Simulation summary

According to r2SCAN, a (10-10)-oriented B8 AlP surface (outermost layer a half-occupied layer of Al, subsurface P) has a work function Φ of 4.47 eV.
At the r²SCAN+rVV10 level, tetragonal KMnP [P4/nmm] shows a largest local spin moment inside an integration sphere of 3.88 μB. Measurements on it find an ordered moment of 3.96 μB (powder, for Mn, 12 K, neutron diffraction).
According to r²SCAN+rVV10 shifted to the HSE06 gap, orthorhombic SrBi2Se4 [Cmcm] has a refractive index n along [100] at λ = 589 nm of 5.26, a n_b(589 nm) of 4.50 and a refractive index for 589 nm light polarised parallel to the c-axis of 4.23.
At the r2SCAN level, Sr3LaRhO6 [R-3c] shows a band-gap shift per unit pressure of 11.7 meV/GPa, a computed hydrostatic deformation potential of the gap (dE_g/dlnV) of -1.29 eV, a computed volume deformation potential of the minimum direct band gap of -1.44 eV and an inverse volume compressibility of 109 GPa.
According to r2SCAN, X1-Ho2SiO5 (at 300 kelvin) has a median mean free path Λ of thermal energy carriers of 19 nm, a median velocity of the phonons responsible for heat conduction of 2.7 km/s and a τ_median of heat-conducting phonons of 6.7 ps.
At the r2SCAN level, a (100)-oriented orthorhombic ScNi4P3 surface [Pnma] shows a work function Φ of 4.33 eV.
According to r2SCAN, orthorhombic CuScO2 [Pna2_1] has a volume of 11.5 Å^3/atom. As measured, CuScO2 (P63/mmc) has a volume of 12.78 Å³/atom (200 K, diffraction).
At the r2SCAN level, v(Al)^{0} in hexagonal SrAlGe [P-6m2] (aluminum-rich environment) shows an unrelaxed formation energy E_f of 0.78 eV.